First-principles data

DFT (r2SCAN) run on YMg3Ir (P21/m) finished: width of hyperbolic range = 0.00 eV, mean interband ε2 from 800 to 2500 nm = 43
DFT (r2SCAN) run on theta-Al2O3 (C2/m), +1% biaxial strain in the (001) plane finished: energy relative to the unstrained cell = 2.488 meV/atom, mean in-plane stress, positive in tension = 4.257 GPa
DD-RSH-CAM run on BaSi4O9 (P321), O_i defect finished: transition level above valence band (+2/0) = 2.61 eV, transition level below conduction band (+2/0) = 6.10 eV, transition level above valence band (0/-1) = 5.10 eV, transition level below conduction band (0/-1) = 3.60 eV, transition level above valence band (-1/-2) = 6.55 eV, transition level below conduction band (-1/-2) = 2.15 eV
hybrid DFT (HSE06) run on SrSWO6 (P3) finished: electron effective mass = 1.36 electron masses
DFT-PBEsol run on Y2Ni2In (Cmmm) finished: mean energy of a set of vacancies = 1.79 eV
r2SCAN+rVV10 run on BaHgSiSe4 (Ama2) finished: energy above hull = 0.0 meV/atom, cohesive energy = 3.70 eV/atom, density = 5.53 g/cm³, formation energy with spin-orbit coupling = -1.048 eV/atom
r2SCAN+rVV10 run on lead zirconate (P21/m), at 12 GPa finished: volume = 12.6 Å³ per atom; vs measured: PbZrO3 (Pbam) at ambient pressure: volume 14.27 Å³/atom (100 K, diffraction)
DFT (r2SCAN) run on AlB2 (P6/mmm) (remark: metallic, and in good metals electrons carry most of the heat) finished: electronic thermal conductivity by Wiedemann Franz at 300 K = 180 W/(m K), bulk over shear modulus = 1.55, longitudinal sound speed = 10.6 km/s, transverse sound speed = 6.27 km/s, mean sound speed = 6.95 km/s, Debye temperature = 1015 K, minimum lattice thermal conductivity = 3.1 W/(m K)